Computed values

Crystal & Symmetry & Method & Remark & Pugh's ductility index (B/G) & Longitudinal speed of sound [km s⁻¹] & Shear sound velocity [km s⁻¹] & Average sound velocity [km s⁻¹] & Debye temp. [K] & Amorphous limit of the lattice thermal conductivity [W/(m K)] & experiment \\
\hline
DyHg2 & P6/mmm, hexagonal & r2SCAN & metallic, and in good metals electrons carry most of the heat & 2.21 & 3.02 & 1.60 & 1.79 & 186 & 0.42 & - \\
FeRhAl2 & P4/mmm, tetragonal & r2SCAN & metallic, and in good metals electrons carry most of the heat & 1.65 & 6.59 & 3.82 & 4.24 & 537 & 1.4 & - \\
Ta8Nb2Pd & C2/m & r2SCAN & metallic, and in good metals electrons carry most of the heat & 3.32 & 4.35 & 2.02 & 2.27 & 259 & 0.69 & - \\
Ce2Ni5C3 & P4/mbm, tetragonal & r2SCAN & metallic, and in good metals electrons carry most of the heat & 2.76 & 5.44 & 2.69 & 3.02 & 378 & 1.1 & - \\
MnPt6Sn & P4/mmm & r2SCAN & metallic, and in good metals electrons carry most of the heat & 3.13 & 4.21 & 1.99 & 2.24 & 267 & 0.73 & - \\
CaIn4Sn & Cmcm, orthorhombic & r2SCAN & metallic, and in good metals electrons carry most of the heat & 4.25 & 2.93 & 1.24 & 1.40 & 140 & 0.34 & - \\
Nb7Rh & R-3m, rhombohedral & r2SCAN & metallic, and in good metals electrons carry most of the heat & 2.97 & 5.53 & 2.67 & 3.00 & 345 & 0.90 & - \\
ordered SrTe0.75Se0.25 & P2/c, monoclinic & r²SCAN+rVV10 & - & 1.56 & 3.88 & 2.28 & 2.53 & 229 & 0.44 & - \\
Ni3ZrS3 & R-3 & r2SCAN & metallic, and in good metals electrons carry most of the heat & 2.02 & 6.04 & 3.30 & 3.68 & 445 & 1.2 & - \\
La3SnO3 & C2/m, monoclinic & r2SCAN & metallic, and in good metals electrons carry most of the heat & 2.39 & 4.56 & 2.36 & 2.64 & 279 & 0.65 & - \\
Mg6Bi2PN & Fm-3m, cubic & r2SCAN & - & 1.57 & 4.88 & 2.87 & 3.18 & 349 & 0.80 & - \\
Sc3Pt4Ge4 & Immm, orthorhombic & r2SCAN & metallic, and in good metals electrons carry most of the heat & 2.33 & 4.82 & 2.52 & 2.82 & 325 & 0.83 & - \\
CaY2Ni9 & R3m & r2SCAN & metallic, and in good metals electrons carry most of the heat & 2.31 & 5.39 & 2.82 & 3.16 & 389 & 1.1 & - \\
Ni5AlSe8 & F-43m, cubic & r2SCAN & metallic, and in good metals electrons carry most of the heat & 2.37 & 4.62 & 2.40 & 2.69 & 301 & 0.74 & - \\
Fe3Rh4In & P4/mmm & r2SCAN & metallic, and in good metals electrons carry most of the heat & 2.84 & 5.37 & 2.63 & 2.95 & 363 & 1.0 & - \\
Ti2Fe3Ge & P6_3/mmc, hexagonal & r2SCAN & metallic, and in good metals electrons carry most of the heat & 1.53 & 6.32 & 3.74 & 4.14 & 519 & 1.4 & - \\
ScHf3Ge4 & Pm & r2SCAN & metallic, and in good metals electrons carry most of the heat & 2.04 & 4.58 & 2.49 & 2.78 & 314 & 0.77 & - \\
ZnSnSb2 & P-4m2, tetragonal & r²SCAN+rVV10 & - & 1.87 & 3.89 & 2.17 & 2.42 & 229 & 0.46 & ZnSnSb2 (I-42d): longitudinal speed of sound 4.028 km/s (polycrystal, 295 K, ultrasonic pulse echo), transverse speed of sound 2.3 km/s (corrected for porosity, at room temperature, by ultrasonic pulse echo, on a sintered polycrystal of 85% density), mean speed of sound 2.558 km/s (polycrystal, 295 K, Debye average of pulse-echo speeds extrapolated to zero porosity), Debye temperature 243 K (polycrystal, from elastic constants, from pulse-echo speeds of sound extrapolated to zero porosity) \\
Eu2Pd2In & C2/c, monoclinic & r2SCAN & metallic, and in good metals electrons carry most of the heat & 2.70 & 3.28 & 1.63 & 1.83 & 189 & 0.44 & - \\
BaNiRuP2 & I-4m2, tetragonal & r2SCAN & metallic, and in good metals electrons carry most of the heat & 1.93 & 4.83 & 2.67 & 2.98 & 332 & 0.79 & - \\
Ba3Zn4Ga2 & C2/m, monoclinic & r2SCAN & metallic, and in good metals electrons carry most of the heat & 3.40 & 3.05 & 1.40 & 1.58 & 153 & 0.35 & - \\
EuAgP & P6_3/mmc, hexagonal & r2SCAN & metallic, and in good metals electrons carry most of the heat & 1.69 & 4.02 & 2.31 & 2.57 & 272 & 0.61 & - \\
Zr3Fe3CuGe2 & P-62m, hexagonal & r2SCAN & metallic, and in good metals electrons carry most of the heat & 1.87 & 5.63 & 3.15 & 3.50 & 412 & 1.0 & - \\
Ge3Se4 & C2/m, monoclinic & r2SCAN & metallic, and in good metals electrons carry most of the heat & 2.18 & 3.87 & 2.07 & 2.31 & 242 & 0.55 & - \\